Compound & Space group & Case & Functional & Remark & Result & observed \\
\hline
GaZr$_{4}$Se$_{8}$ & R$\bar{3}$m, no. 166 & - & r2SCAN+rVV10 & - & gallium 4s occupation number per atom 1.7; DOS-weighted average of E − E$_{F}$ over occupied Ga 4s states -4.55 eV; gallium 4p occupation number per atom 1.3; zirconium 4d occupation number per atom 2.8; selenium 4p occupation number per atom 4.5; DOS-weighted average of E − E$_{F}$ over occupied Se 4p states -3.57 eV & - \\
C$_{8}$H$_{14}$N$_{4}$O$_{6}$P$_{2}$ & P$\bar{1}$, no. 2 & - & r2SCAN+rVV10 & - & average Bader volume per C atom 10.3 Å^3; average Bader volume per H atom 4.4 Å^3; average Bader volume per P atom 3.4 Å^3; average Bader volume per O atom 17.7 Å^3; average Bader volume per N atom 12.3 Å^3 & - \\
Ca$_{2}$Pd$_{3}$O$_{8}$ & R$\bar{3}$m, no. 166 & temp. 300 K & r²SCAN & - & κ$_{L}$ ∥ a (within one 100 nm grain) 16 W/(m K); b-axis κ$_{ph}$ within one 100 nm crystallite 16 W/(m K); lattice thermal conductivity along the c axis within a single 100 nm grain 8.0 W/(m K) & - \\
TiPd2NiGe2 & P-4m2 & - & SCAN & - & N(E) within ~0.2 eV of E$_{F}$ 1.044 states/eV per atom & - \\
Th$_{2}$O(PO$_{4}$)$_{2}$ & Cmce, no. 64 & gadolinium replacing thorium (Gd$_\text{Th}$) & r2SCAN with HSE06 band edges & - & emission bandwidth at 300 K for electron capture by a center of charge 0 0.80 eV & - \\
LaNiOs & Imma & - & r²SCAN & - & Re(ε) at 633 nm 0.22; ε″(633 nm) 26 & - \\
Ba3PdSn2O9 & P-3m1 & at 300 K & r²SCAN & - & force from third-order IFCs as % of that from second-order IFCs at classical thermal displacements 17; Γ$_{4ph}$ as a percentage of Γ$_{total}$ for heat-carrying phonons 19; coherences' conductivity κ$_{C}$ as a percentage of total lattice thermal conductivity 24 & - \\
orthorhombic EuF$_{3}$ & - & - & HSEsol & - & spin moment of europium 5.88 Bohr magnetons & - \\
Sc$_{5}$HfAg$_{4}$ & P4/mmm, no. 123 & - & r²SCAN & - & reflectance dip wavelength 490 nm; reflectance R(λ$_{dip}$) 39 % & - \\
La4PSe3 & I4/mmm & - & PET-MAD-S 1.6 (machine-learned potential) & without LO-TO splitting & top zone-centre optical mode 253 cm-1 & - \\
Fe2Co & P-3m1 & (10-10) surface, 10.3 Å film & PBEsol+DMFT & - & largest paramagnetic-state d-shell local moment at long times 2.696 Bohr magnetons; max. instantaneous d moment 2.858 Bohr magnetons & - \\
Ge$_{3}$Te$_{2}$Se(10$\bar{1}$1) surface & P$\bar{3}$m1, no. 164 & - & r2SCAN+rVV10 & perhaps lowered by a distortion & γ$_{surf}$ 0.37 J m⁻² & - \\
α-tetrathiafulvalene (C6H4S4) & P21/c & +0.5% biaxial strain in the (001) plane & r2SCANh & - & calculated E$_{g}$^dir 2.105 eV & - \\
SrZnCoF$_{6}$ & P$\bar{3}$1c, no. 163 & - & r2SCAN+U & - & u$_{rms}$ of Sr along c at 298 K 0.085 angstrom; root mean square atomic displacement (Sr, ⊥ c, 298 K) 0.105 angstrom; u$_{rms}$ of Zn along c at 298 K 0.112 angstrom; root mean square atomic displacement (Zn, ⊥ c, 298 K) 0.092 angstrom; u$_{rms}$ of Co along c at 298 K 0.113 angstrom; root mean square atomic displacement (Co, ⊥ c, 298 K) 0.089 angstrom & - \\
TeO$_{3}$ & Pnna, no. 52 & conduction electrons & HSE06+SOC & - & maximum PF/τ at 300 K 2.7 ×10¹⁰ W/(m K² s); maximum PF/τ at 600 K 7.5 ×10¹⁰ W/(m K² s); maximum PF/τ at 900 K 13 ×10¹⁰ W/(m K² s) & - \\
Ti$_{3}$S$_{4}$ & P6$_{3}$/m, no. 176 & - & r²SCAN & - & ⟨q$_{Bader}$⟩(Ti) 1.62 e; ⟨q$_{Bader}$⟩(S) -1.22 e & - \\
cubic InP & F$\bar{4}$3m, no. 216 & - & HSE06+D3 & - & calculated E$_{g}$ (direct) 1.59 eV; calculated electronic band gap E$_{g}$ with SOC included 1.56 eV; ρ 4.89 g/cm3; E$_{hull}$ (compound itself excluded from the hull) -197 meV per atom & band gap 1.3 eV (sphalerite), band gap 1.35 eV (sphalerite, at Γ), density 4.79 g/cm³ (cubic) \\
MgS & P63/mmc & - & a hybrid's calculation of manganese's light (HSE06 ΔSCF on r2SCAN+U's structure, scaled to measurement) & - & emission energy E$_{em}$ of Mn²⁺ 1.81 eV & - \\
TiMnIr$_{2}$ & Fm$\bar{3}$m, no. 225 & - & r²SCAN & - & Mn-site μ$_{spin}$ magnitude (incl. SOC) 3.93 Bohr magnetons; Ir-site μ$_{spin}$ magnitude (incl. SOC) 0.39 Bohr magnetons; total spin mag. moment incl. SO coupling 4.91 μB per formula unit & - \\
ScGeBiTe$_{4}$ & - & two-dimensional (2D) nanosheet, under an in-plane biaxial strain of +1.5% & r²SCAN & doubtful & ionization potential 6.08 eV & - \\
Ba$_{4}$S$_{3}$Se & Pm$\bar{3}$m, no. 221 & - & PET-MAD-S 1.6+D3(BJ) (machine-learned potential) & - & arithmetic mean of the Voigt and Reuss shear moduli 28.30 GPa; Young's modulus (Voigt–Reuss–Hill average) 70.05 GPa; C11 102.0 GPa; C12 15.76 GPa; C44 21.21 GPa; Hill-averaged Poisson ratio 0.238 & - \\
Cs$_{2}$Cu$_{2}$TiSe$_{4}$ & P4$_{2}$/mcm, no. 132 & - & derived from HSE06, and from the study of doping limits (r2SCAN+rVV10, against HSE06's band edges) & - & separation of the n-type and p-type Fermi-level pinning energies 1.85 eV & - \\
Pd5AuCd2 & I4/mmm & - & DFT-LDA & - & N(E) within ~0.2 eV of E$_{F}$ 0.678 states/eV per atom & - \\
Sr$_{2}$Cr$_{2}$OSe$_{2}$F$_{2}$ & I4/mmm, no. 139 & - & r²SCAN & - & average spin moment per Cr atom including induced moments 4 Bohr magnetons & - \\